r2SCAN meta-GGA predicts that layered perovskite NaO4TiY in Pbcm, orthorhombic (remark: has imaginary modes; without LO-TO splitting) has a highest zone-center phonon of 908 cm-1. DFT (PBEsol) predicts that BaIrRhO6 in P312 (+0.5% uniaxial strain along [0001]) (remark: without LO-TO splitting) has a highest zone-center phonon of 678 cm-1. DFT (PBEsol) gives chalcopyrite BeGeN2 (remark: without LO-TO splitting) a highest zone-center phonon of 772 cm-1. DFT (PBEsol) predicts that La2NiSi in R3m, rhombohedral (remark: without LO-TO splitting) has a highest zone-center phonon of 307 cm-1. r2SCAN meta-GGA gives MoN2Ti2V in Imm2, orthorhombic (remark: without LO-TO splitting) a highest zone-center phonon of 661 cm-1. r2SCAN+U predicts that Li4Mo3O8 in C2, monoclinic (remark: without LO-TO splitting) has a highest zone-center phonon of 692 cm-1. r2SCAN meta-GGA gives As2F12Sr in Pm-3m, cubic (remark: has imaginary modes; without LO-TO splitting) a highest zone-center phonon of 787 cm-1. DFT (PBEsol) gives CsInSe2 in C2/c, monoclinic (remark: without LO-TO splitting) a highest zone-center phonon of 236 cm-1. r2SCAN+rVV10 predicts that As2Ba2Mn in Ibam, orthorhombic (remark: without LO-TO splitting) has a highest zone-center phonon of 213 cm-1. r2SCAN meta-GGA predicts that Ag2CaF8Hf in Pmmm, orthorhombic (remark: has imaginary modes; without LO-TO splitting) has a highest zone-center phonon of 524 cm-1. DFT (PBEsol) predicts that Ga2GeSe in I-42d, tetragonal (pressure: 8 GPa) (remark: without LO-TO splitting) has a highest zone-center phonon of 325 cm-1. PET-OMat-S (machine-learned potential) predicts that CoIr4Zn in P4/mmm, tetragonal (remark: without LO-TO splitting) has a highest zone-center phonon of 231 cm-1. r2SCAN meta-GGA predicts that Bi2CaO6Pd in R3, rhombohedral (remark: without LO-TO splitting) has a highest zone-center phonon of 640 cm-1. r2SCAN meta-GGA predicts that TiAu3 in Pm-3m (remark: without LO-TO splitting) has a highest zone-center phonon of 174 cm-1. HSE06 hybrid DFT gives Si2Y in P6/mmm, hexagonal (remark: without LO-TO splitting) a highest zone-center phonon of 401 cm-1. r2SCAN meta-GGA predicts that HgK2Se4Sn in I-42m, tetragonal (pressure: 4 GPa) (remark: without LO-TO splitting) has a highest zone-center phonon of 250 cm-1. SevenNet-0 (machine-learned potential) predicts that CSnV2 in R-3m, rhombohedral (remark: without LO-TO splitting) has a highest zone-center phonon of 518 cm-1. DFT (PBEsol) predicts that C6GeSi3 in Cm, monoclinic ((100)-plane biaxial strain: -1.5%) (remark: without LO-TO splitting) has a highest zone-center phonon of 966 cm-1. MACE-MPA-0 (machine-learned potential) predicts that SrMgIrGa in R3m (remark: without LO-TO splitting) has a highest zone-center phonon of 263 cm-1. PET-OMAD-S (machine-learned potential) gives Al3InRh4 in P4/mmm, tetragonal (remark: without LO-TO splitting) a highest zone-center phonon of 343 cm-1. r2SCAN+rVV10 predicts that BaCuTe3Y in Cmcm, orthorhombic (remark: without LO-TO splitting) has a highest zone-center phonon of 177 cm-1. HSE06+D3 gives ClFILa in R3m, rhombohedral ((0001)-plane biaxial strain: +0.75%) (remark: without LO-TO splitting) a highest zone-center phonon of 287 cm-1. r2SCAN+D3(BJ) predicts that In2Ga2S3Se in Cm (+1% biaxial strain in the (100) plane) (remark: without LO-TO splitting) has a highest zone-center phonon of 334 cm-1. r2SCAN+rVV10 predicts that N2O2Pt in R-3m, rhombohedral (remark: without LO-TO splitting) has a highest zone-center phonon of 2411 cm-1. r2SCAN meta-GGA predicts that GdO4V in P4/nbm, tetragonal (-3% axial strain along [110] at fixed cross-section) (remark: without LO-TO splitting) has a highest zone-center phonon of 831 cm-1. When unstrained GdO4V (I41/a) is measured, the highest zone-centre phonon is 830 cm⁻¹ (Raman). r2SCAN+rVV10 gives Ag2CaSe4Si in I222, orthorhombic (remark: without LO-TO splitting) a highest zone-center phonon of 412 cm-1. HSE06 hybrid DFT predicts that CsI3K2 in P-3m1, trigonal (remark: without LO-TO splitting) has a highest zone-center phonon of 119 cm-1. vdW-DF3-opt2 predicts that F6HfKTl in P312, trigonal (remark: without LO-TO splitting) has a highest zone-center phonon of 562 cm-1. r2SCAN meta-GGA predicts that LuO2 in C2/m (remark: without LO-TO splitting) has a highest zone-center phonon of 914 cm-1. HSE12s predicts that L21 AlCo2Mn ((001)-plane biaxial strain: +1.6%) (remark: doubtful; without LO-TO splitting) has a highest zone-center phonon of 265 cm-1. HSE06 hybrid DFT gives Sn3Si3N8 in R-3m (remark: without LO-TO splitting) a highest zone-center phonon of 899 cm-1. r2SCAN meta-GGA gives zinc-blende CdO (remark: without LO-TO splitting) a highest zone-center phonon of 340 cm-1. Measurements on CdO (rocksalt, Fm-3m) find a highest zone-centre phonon of 262 cm⁻¹ (infrared measurements).